Compound, Symmetry, Method, Result, expt.
LiRuF6, #149, MACE-MPA-0 (machine-learned potential), lowest optical phonon frequency at Γ (imaginary shown as negative) 101.8 cm^-1, -
FeMo2S4, C2/c, r²SCAN, max. atomic-sphere spin moment m_s 3.18 μB; total energy of the lowest non-AM ordering minus that of the lowest AM ordering -2.2 meV per magnetic atom, "FeMo2S4 (Cc): ordered moment = 3.16 μB (for Fe, at a low temperature, by neutron diffraction, on a powder)"